formula  space group  case  lab value  functional  remark  result
Rb2NiCrS4  Fddd  -  -  r2SCAN+rVV10  -  site moments (Ni) 0.31 μB; site moments (Cr) -0.38 μB
ScZnGa  P63/mmc  -  -  r2SCAN  -  wavelength (dip in reflectance) 440 nm; reflectance (dip in reflectance) 41 %
MgPtMoO6  P312  -  -  r2SCAN  -  formation energy -1.73 eV per atom
ilmenite-type CdGeO3  -  -  CdGeO3 (C2/c): volume = 12.98 Å³/atom (diffraction)  PBEsol+D3(BJ)  -  volume 11.3 Å³ per atom
kappa-Ga2O3  Pna21  holes  -  r2SCAN + spin-orbit coupling  The holes are so heavy that they may hop rather than move in bands, which the calculation assumes  Seebeck coefficient at 600 K (doping 1e+18 per cm³) 830 μV/K; Seebeck coefficient at 600 K (doping 1e+19 per cm³) 632 μV/K; Seebeck coefficient at 600 K (doping 1e+20 per cm³) 434 μV/K; Seebeck coefficient at 600 K (doping 1e+21 per cm³) 237 μV/K
crystalline AuW on amorphous HfO2 with 2 O/nm² between them  -  -  -  r2SCAN with HSE06 band edges  a learned potential made the glass; doubtful  hole barrier 3.297 eV
AlRhF6  R-3  -  -  r2SCAN  -  vibrational free energy (50 K) 67 meV/atom; vibrational free energy (100 K) 66 meV/atom; vibrational free energy (200 K) 58 meV/atom; vibrational free energy (298 K) 43 meV/atom; vibrational free energy (600 K) -39 meV/atom; vibrational free energy (1000 K) -203 meV/atom
Ti3Zn2Ga  P-3m1  -  -  AM05  -  density of states within about 0.2 eV of the Fermi level 0.928 states/eV per atom
BiSnSbO6  P312  point defect Sn_{Bi}  -  r2SCAN with HSE06 band edges  further charges may be stable  zero phonon line (hole capture at charge -1) 1.98 eV; relaxation energy (hole capture at charge -1) 0.76 eV; mean phonon energy (hole capture at charge -1) 60 meV; lower bound on the Huang Rhys factor (hole capture at charge -1) 12.8; classical barrier to nonradiative capture (hole capture at charge -1) 0.48 eV; emission peak if radiative (hole capture at charge -1) 1.22 eV
Mg2GaGe  Amm2  -  -  r2SCAN  -  nearest neighbours (Ga–Ge) 2.54 Å; nearest neighbours (Mg–Ga) 2.70 Å; nearest neighbours (Mg–Ge) 2.71 Å
B2 PuTe  -  -  -  r2SCAN+rVV10  -  permittivity at 633 nm (ε1) 8.2; permittivity at 633 nm (ε2) 5.4
CrSnTaO6  P-31c  -  -  r2SCAN+U  -  Curie Weiss temperature -12 K